Simulation summary

r2SCAN gives monoclinic Ho4TcGe in #11 (no spin) a mean atomic volume of 24.4 Å³/atom. r²SCAN with HSE06 band edges predicts that Zn-site Fe (Fe_Zn) in monoclinic Bi6ZnO7(PO4)2 in #5 (in the growth that favours it most) has a ΔE_f(q = +2) with the Fermi energy at the VBM of -3.28 eV, a ΔE_f(q = +1) with the Fermi energy at the VBM of -2.51 eV, a ΔE_f(q = 0) with the Fermi energy at the VBM of 0.28 eV, a ΔE_f(q = -1) with the Fermi energy at the VBM of 3.83 eV and a ΔE_f(q = -2) with the Fermi energy at the VBM of 7.54 eV. r2SCAN gives cubic CdGa6GeAs8 in #216 a bulk modulus of 67 GPa. r²SCAN + spin-orbit coupling predicts that hexagonal VCo7 in #187 has a m_L(V) with spins along the c direction of -0.022 μB and an orbital moment μ_L of V for spins parallel to the a axis of -0.022 μB. r2SCAN gives monoclinic BaSr2(BO3)2 in #12 a convex hull distance ΔE_hull of 84 meV atom⁻¹, an E_coh of 6.18 eV atom⁻¹ and a crystal density of 4.47 g/cm^3. In experiments on Mg(OH)2 (P-3m1), the quadrupole coupling is 3.09 MHz (for Mg, for ²⁵Mg, by nuclear magnetic resonance). r²SCAN+rVV10 predicts that brucite Mg(OH)2 in P-3m1 has an EFG V_zz (Mg) of 0.57 ×10²¹ V/m², a Mg-site field-gradient asymmetry parameter of 0.00, an unsigned quadrupole coupling constant (QCC) of Mg of 2.72 MHz, a frequency of the uppermost Mg NQR line of 0.817 MHz, an EFG V_zz (O) of 12.8 ×10²¹ V/m² and an O-site field-gradient asymmetry parameter of 0.00. r2SCAN gives hexagonal Ca2Pt6As3 in #189 a magnetization M of 0.00 Bohr magnetons per atom. r2SCAN predicts that orthorhombic ordered In0.2Al0.8Sb0.2As0.8 in #44 has a hole conductivity effective mass (directional harmonic mean) of 0.242 m_e. r2SCAN predicts that tetragonal TaCo9Al2 in #123 has a DOS at E_F of 0.59 per eV per atom. r2SCAN predicts that wurtzite-derived Mg2SbN3 (at 300 K) has a median MFP of heat-carrying phonons of 280 nm, a median group velocity of heat-carrying phonons of 3.7 km/s and a median relaxation time of heat-carrying phonons of 65 ps. r2SCAN predicts that ABW-type CsAlSiO4 (at 300 K) has a percentage ratio of third-order to harmonic forces under classical thermal sampling of 14. r2SCAN predicts that a neutral Pd vacancy in YPdIn in P-62m (site 1a at 0 0 0, Pd-rich) has a formation energy E_f of 1.55 eV. r²SCAN+rVV10 gives monoclinic SrPuH2Cl8 in #12 a VB effective density of states at 300 K of 2.2e+20 cm^-3, an energy offset ΔE to the next same-spin valence band of 0.00 eV and an absolute VBM↑–VBM↓ separation of 0.52 eV. r2SCAN gives tetragonal ScPdIn5 in #123 a shear modulus of 25.6 GPa, a Young's modulus of elasticity of 68.9 GPa, a Poisson's ratio (μ) of 0.34, a crystal density of 7.72 g/cm^3, a bulk modulus (K) of 73.4 GPa and a universal elastic anisotropy (A_U) of 0.33. r2SCAN gives BaSr5Ca6 in Immm an intraband plasma frequency of 2.57 eV, a root-mean-square Fermi velocity of 3.45 ×10⁵ m/s, a resistivity–mean free path product (ρλ) of 28.4 ×10⁻¹⁶ Ω m², a plasma frequency along the direction where it is lowest of 2.41 eV, a maximum plasma frequency of 2.68 eV and a resistivity scaling figure of merit ρλ for the best axis of 26.9 ×10⁻¹⁶ Ω m². r2SCAN gives orthorhombic Sr2AgGa3 in #25 a DOS at E_F of 0.29 per eV per atom. r2SCAN gives tetragonal BaReF8 in #129 a mean net atomic charge of Ba from Bader analysis of 1.81 e, a mean net atomic charge of Re from Bader analysis of 3.26 e and a mean net atomic charge of F from Bader analysis of -0.63 e. PBEsol predicts that HfTi3Nb2Sb2 in Pmm2 has a shear modulus of 32 GPa and a Young's modulus of elasticity of 88 GPa. r2SCAN gives tetragonal Fe2Pt3Cu in #123 a 3d-projected electron count per Fe site in the occupied bands of 6.5, a Fe 3d-band center vs. E_F (occupied states) of -3.38 eV, a 5d-projected electron count per Pt site in the occupied bands of 9.1, a Pt 5d-band center vs. E_F (occupied states) of -3.58 eV, a 3d-projected electron count per Cu site in the occupied bands of 9.7 and a Cu 3d-band center vs. E_F (occupied states) of -2.38 eV. B3LYP gives KNaCdO2 in C2/m a Debye characteristic temperature from elastic data of 285.2 K. r2SCAN gives Pa3Ni4Si4 in Immm an Im ε_inter at ħω = 3 eV of 13 and an Im ε_inter at ħω = 5 eV of 9.1. r2SCAN predicts that Mg3Te2Se in Cc (remark: signs depend on the cell's orientation) has a second-order non-linear optical coefficient d33 of -8.80 pm/V, a second-order non-linear optical coefficient d12 of -6.05 pm/V, a second-order non-linear optical coefficient d11 of 6.05 pm/V, a second-order non-linear optical coefficient d32 of 4.32 pm/V, a second-order non-linear optical coefficient d31 of 4.25 pm/V and a second-order non-linear optical coefficient d13 of -0.04 pm/V. r2SCAN predicts that LiAlB2O5 in C2/c (at 300 K) has a phonon frequency at 50% of cumulative κ_lat (grain size 100 nm) of 63 1/cm. r²SCAN + spin-orbit coupling gives electron carriers in monoclinic KSe3 in #5 (remark: The undoped crystal's own electrons and holes change the coefficient by 10 μV/K or more up to 10¹⁸ per cm³ at 600 K and up to 10¹⁹ at 900 K, and the second set's often at heavier doping and lower temperature too. Those values hang on the gap, and on giving electrons and holes the same relaxation time. r2SCAN usually makes a gap too narrow. HSE06 gives these bands a gap of 1.12 eV) a maximum power factor divided by relaxation time at 300 K of 12 ×10¹⁰ W/(m K² s), a maximum power factor divided by relaxation time at 600 K of 27 ×10¹⁰ W/(m K² s) and a maximum power factor divided by relaxation time at 900 K of 34 ×10¹⁰ W/(m K² s). r2SCAN predicts that the (21-31) surface of SrHg3Ti4O12 in R-3 has a specific surface energy of 1.16 J m-2. r2SCAN gives TiSn(BO3)2 in R-3 a heat of formation of -2.50 eV atom⁻¹. r2SCAN predicts that monoclinic AgVOF4 in #14 has a Fröhlich coupling constant α for holes of 11.4 and an average ħω_LO of 32 meV. r²SCAN+rVV10 with HSE06 band edges predicts that S-site Se (Se_S) in monoclinic boron disulfide in #14 (site 4e at 0.39 0.74 0.78, in the growth that favours it most) has a ΔE_f(q = 0) with the Fermi energy at the VBM of 0.03 eV and a ΔE_f(q = -1) with the Fermi energy at the VBM of 3.17 eV. r2SCAN gives orthorhombic SrPtCd in #62 a heat of formation of -0.75 eV atom⁻¹. PBEsol + spin-orbit coupling predicts that NiAs-type CuSn has an ω_p of 8.1 eV, a v_F,rms of 1.20 ×10⁶ m/s, an Allen–Dynes logarithmically averaged phonon energy of 11 meV, a λ-weighted rms phonon frequency √⟨ω²⟩ of 14 meV, an electron-phonon coupling constant λ times mean square phonon energy of 60 meV² and a phonon energy at which the cumulative electron-phonon coupling λ(ω) reaches half its total of 12 meV. vdW-DF-cx gives rhombohedral InAsTe3 in #160 an exfoliation energy of 26.0 meV Å⁻². PBEsol+D3 predicts that In substituting for Ge (next to 1 Al and 3 Ge) in AlGeP in P3m1 (1 in 8) (remark: doubtful: it includes the strain energy of another functional's geometry) has a substitutional energy of 1.05 eV.